First-principles data

In the lab, Al9Co2Sr (P6/mmm) shows a Sommerfeld coefficient of 4.99 mJ/(mol K²) (at low temperatures, from the heat capacity, on single crystals).
Task: estimate the DFT (r2SCAN) result for Al₉Co₂Sr (P6/mmm).
Answer: dimensionless electron–phonon coupling (EPC) strength λ 0.12, proportion of the total e-ph coupling strength λ carried by the three lowest-lying branches 17 %, superconducting transition temperature 0.00 K, anisotropic Tc 0.00 K, electronic heat capacity coefficient renormalised by electron-phonon coupling 4.1 mJ/(K² mol of formula units) and N_↑(EF) + N_↓(EF) 0.13 per eV per atom